Simulation summary

Task: estimate the PET-OMat-S (machine-learned potential) result for LaZnGa2Ge [I4mm].
Answer: elastic stiffness c11 60.73 GPa, elastic stiffness c12 68.31 GPa, elastic stiffness c13 54.72 GPa, elastic stiffness c33 88.64 GPa, elastic stiffness c44 25.06 GPa and frequency of the highest optical mode at Γ in the computed cell 216.4 1/cm

Task: estimate the r2SCAN+rVV10 result for Sr [Fm-3m] (remark: from a calculation that gave no moduli).
Answer: elastic stiffness c11 11.9 GPa, elastic stiffness c12 11.5 GPa, elastic stiffness c13 11.5 GPa, elastic stiffness c33 11.9 GPa, elastic stiffness c44 13.0 GPa and elastic stiffness c66 13.0 GPa
When it is measured, the C11 is 14.7 GPa (single crystal, 298 K), the C12 is 12.04 GPa (from measured phonon spectra) and the C44 is 9.9 GPa (from measured phonon spectra).